Simulation summary

zinc indium aluminum fluoride (ZnInAlF6) (space group Imma, #74) | DFT-r2SCAN | mean atomic volume 14.1 Å³ per atom
Tm2CuS2O14Te2 (space group P-1, #2) | r²SCAN+U | mean atomic volume 13.0 Å³ per atom; vs observed: volume = 13.17 Å³/atom (298 K, diffraction)
NaScSe2O6 (space group Pnma, #62) | BEEF-vdW | mean atomic volume 15.2 Å³ per atom; vs observed: volume = 14.24 Å³/atom (298 K, diffraction)
Cu3Ge2Sb5 (space group P1, #1) | r²SCAN+rVV10 | mean atomic volume 23.1 Å³ per atom
barium zirconium palladium antimonide (BaZrPd2Sb2) (space group P-3m1, #164), (0001) biaxial strain, ε = +3% | MS-PBEl | mean atomic volume 25.5 Å³ per atom
TlHF2 (space group R-3m, #166), +1% [0001] uniaxial strain | DFT-r2SCAN | mean atomic volume 19.4 Å³ per atom
barium rhodium antimonide (BaRh2Sb2) (space group I4/mmm, #139) | HISS | mean atomic volume 24.4 Å³ per atom
Ti3Ni4 (space group I4/mmm) | DFT-PBEsol | mean atomic volume 12.6 Å³ per atom; vs observed: Ti3Ni4 (R-3): volume = 13.23 Å³/atom (diffraction)